K3Ac3NpO8 (R-3m) by r2SCAN meta-GGA → electron effective mass 3.40 electron masses
C16H17NSi (P21/m) by r2SCAN+rVV10 → electrons per atom (filled shells, C 2p) 3.0, band centre from the valence band top (filled shells, C 2p) -4.35 eV
AlAu₄MgSc₂ (#166) by r2SCAN meta-GGA → colour CIELAB (L*) 77, colour CIELAB (a*) 8, colour CIELAB (b*) 14, colour CIELAB (C*) 16
film of cubic Co₂FeGa(100) on tetragonal BaMoO₄(001) by r2SCAN+rVV10 with HSE06 band edges (remark: this method failed a lab check: a barrier's change between two metals on one substrate) → electron barrier 1.12 eV, hole barrier 4.40 eV
Y3GaO6 (Cmc21), at 4 GPa by GGA-PBEsol → volume 12.7 Å³ per atom
Gd₂LiNaSi₄N₈ (#29) by r2SCAN+U ΔSCF, scaled to measurement → estimated energy of Ce³⁺'s lowest 4f-5d absorption 2.66 eV
InFeCaO₄ (#63) by r2SCAN+U → largest spin moment within a sphere 3.76 μB
C₁₆H₁₄Br₂CuN₂O₄ (#15) by r2SCAN+rVV10 → energy above hull 392 meV/atom, cohesive energy 4.81 eV/atom, density 2.17 g/cm³
UAs2 (P4/nmm), (100) surface, ending in UAs2 over UAs2 by r2SCAN meta-GGA → work function 4.15 eV
Fe₃Ge (#71) by r2SCAN meta-GGA → formation energy -0.04 eV per atom
PbRb₂Cl₄F₂ (#12) by r2SCAN+rVV10 → nearest neighbours (Pb–F) 2.10 Å, nearest neighbours (Pb–Cl) 2.52 Å, nearest neighbours (Rb–F) 2.75 Å
1L-SnO supported on Ir(100) by r2SCAN+rVV10 → unrelaxed work of separation 2.770 J/m², spacing 2.109 Å, work function of the contact 5.751 eV, change of vacuum level on adding the sheet -1.157 eV
In₅RbBr₆ (#12) by r2SCAN+rVV10 → nearest neighbours (In–Br) 3.21 Å, nearest neighbours (Rb–Br) 3.34 Å
Al₂Cs₃Sb₃ (#11), Ba_Cs, site 2e at 0.96 0.25 0.6 by HSE06 hybrid DFT (remark: further charges may be stable) → transition level above valence band (+1/0) 1.21 eV, transition level below conduction band (+1/0) 0.05 eV
ordered Hf₀.₅Ti₂.₅C₂ (#156), at 16 GPa by OFR2 → density of states within about 0.2 eV of the Fermi level 0.317 states/eV per atom
ZrZnN₂ (#141) by HSE06 hybrid DFT → calculated smallest direct gap 2.524 eV, hole mass (harmonic mean over directions) 0.524 m_e
tetragonal ZnSiAs₂(100)/tetragonal InGaP₂(001) [zincblende (100)] heterointerface, coincidence cell 4 by r2SCAN+rVV10 with dielectric-dependent hybrid r2SCAN band edges (remark: not checked against measurements) → valence offset (film less substrate) 0.27 eV, conduction offset (film less substrate) 0.14 eV
orthorhombic palladium disulfide by vdW-DF2 → formation energy -0.30 eV per atom; vs experiment: formation enthalpy = -0.27 eV per atom (at 298 K)
Ni₉CoSb₂ (#123) by r2SCAN meta-GGA → electrons per atom (filled shells, Co 3d) 7.7, band centre from the Fermi level (filled shells, Co 3d) -2.96 eV, electrons per atom (filled shells, Ni 3d) 8.9, band centre from the Fermi level (filled shells, Ni 3d) -2.19 eV, electrons per atom (filled shells, Sb 5s) 1.6, band centre from the Fermi level (filled shells, Sb 5s) -11.12 eV
AlCu₃Y₄ (#25) by r2SCAN meta-GGA → elastic constant (C11) 79.7 GPa, elastic constant (C12) 52.4 GPa, elastic constant (C13) 59.2 GPa, elastic constant (C22) 110 GPa, elastic constant (C23) 52.5 GPa, elastic constant (C33) 94.9 GPa
AlRh₁₂Fe₃ (#123) by r2SCAN meta-GGA → states at the Fermi level 0.87 per eV per atom
SrCl2 (P-3m1) by vdW-DF3-opt1 → energy relative to the P63/mmc structure -36.33 meV/atom
C10H14Cu2I2N4Se2 (P21/c) by r2SCAN+rVV10 shifted to the HSE06 gap → refractive index at long wavelengths 1.98, electronic permittivity 3.93, refractive index at 589 nm 2.06, birefringence at long wavelengths 0.166, birefringence at 589 nm 0.186, Abbe number 17
SnAu₂SrSe₄ (#23), V_Au, in the growth that favours it most by r2SCAN+rVV10 with HSE06 band edges → formation energy with Fermi level in mid gap -0.18 eV